Simulation summary

RbBaScSi$_3$O$_9$ (P2$_1$/c), substitutional La impurity at the Ba site
functional: r2SCAN with HSE06 band edges
remark: further charges may be stable
N$_{unpaired}$ (q = +1): 0.00
N$_{unpaired}$ (q = 0): 1

CuMoO4 (P-1)
functional: r2SCAN
average volume per atom: 12.0 A^3/atom
experiment: volume = 11.13 Å³/atom (diffraction)

Sr$_2$SiO$_4$ (strontium orthosilicate) (I4/mmm)
functional: PBEsol
static dielectric constant: 16.6

Sc$_3$Ni (Immm)
functional: PBEsol
average volume per atom: 19.3 A^3/atom

Hf$_3$Sn (P6$_3$/mmc)
functional: r2SCAN
v$_F$ (rms): 3.46 10⁵ m/s
ħω_p,a: 2.86 eV
plasma frequency for light polarized along b: 2.86 eV
unscreened plasma frequency along c: 3.75 eV

Rb3CoH6 (Fm-3m)
functional: PBEsol
ν$_H$: 0.245
longitudinal wave velocity of the polycrystalline aggregate: 3.608 km/s
shear sound speed (polycrystalline): 2.096 km/s
Θ$_D$ (elastic): 281.3 K

FeAlO3 (R-3)
functional: r2SCAN+U
CBM effective mass: 5.00 mₑ

Sr$_2$Mg$_3$ZnSn$_4$ (P$\bar{4}$m2)
functional: r2SCAN
interband imaginary permittivity ε″ at 0.5 eV: 22
interband imaginary permittivity ε″ at 0.75 eV: 9.6
interband imaginary permittivity ε″ at 1 eV: 7.7
interband imaginary permittivity ε″ at 1.25 eV: 7.2
interband imaginary permittivity ε″ at 1.5 eV: 12
interband imaginary permittivity ε″ at 2 eV: 18